First-principles data

Ba2Sr3Bi3 [P6_3/mcm, hexagonal] by r2SCAN+rVV10 -> electronic density of states at the Fermi level N(E_F) 0.13 per eV per atom
vanadium(III) fluoride [P2_1/c, monoclinic] by r2SCAN+U -> average vanadium spin moment with its induced spin polarisation included 2 μB
V2CoOs [P4/mmm] by r2SCAN meta-GGA -> magnetic moment per atom 0.7 Bohr magnetons per atom
strontium tungstate [P4/nbm, tetragonal] by r2SCAN meta-GGA -> high-frequency dielectric constant ε_∞ 3.42, ionic dielectric constant ε_ion 5.77, refractive index 1.85, refractive index anisotropy (Δn) 0.005, electronic zero-frequency reflectivity R(0) 0.089, optical polarizability 9.32 Å³ per formula unit; vs lab value: SrWO4 (I41/a): refractive index = 1.8719 (at 589 nm, along c)
ordered RhSb0.75As0.25 [Pm, monoclinic] by r2SCAN meta-GGA -> ρλ product along the least favorable axis 27.8 ×10⁻¹⁶ Ω m²
MgPd2P [Pnma, orthorhombic] by r2SCAN meta-GGA -> ρλ product along the least favorable axis 47.4 ×10⁻¹⁶ Ω m²
MnCo2Al4 [P4/mmm] by MVS (remark: not the ground state) -> theoretical band gap E_g 0.0 eV
(1 0 1)-oriented Ti2Pd2InBi surface [I-42d, tetragonal], outermost layer half a plane of Pd, subsurface TiBi, Pd and TiIn, from the bulk band edges by r2SCAN meta-GGA -> surface electron affinity (EA) 3.8 eV
rock-salt LuS [Fm-3m], (100) surface by r2SCAN+rVV10 -> E_surf 0.8 J/m2
hexagonal rhenium diboride [P6_3/mmc, hexagonal] by r2SCAN meta-GGA -> plasma frequency 6.27 eV, v_F,rms 8.33 ×10⁵ m/s, resistivity–mean free path product (ρλ) 11.1 ×10⁻¹⁶ Ω m², minimum plasma frequency 4.62 eV, ω_p,max 8.67 eV, ρλ product along the best axis 6.33 ×10⁻¹⁶ Ω m²
bcc molybdenum by r2SCAN0 -> single-crystal elastic constant C11 562 GPa, single-crystal elastic constant C12 169 GPa, single-crystal elastic constant C13 169 GPa; vs lab value: C11 = 460 GPa (bcc), C12 = 158 GPa (single crystal, 300 K)
ZnRuO4 [P2/c, monoclinic] by r2SCAN meta-GGA (remark: may be too low, without LO-TO splitting) -> maximum phonon frequency 814 1/cm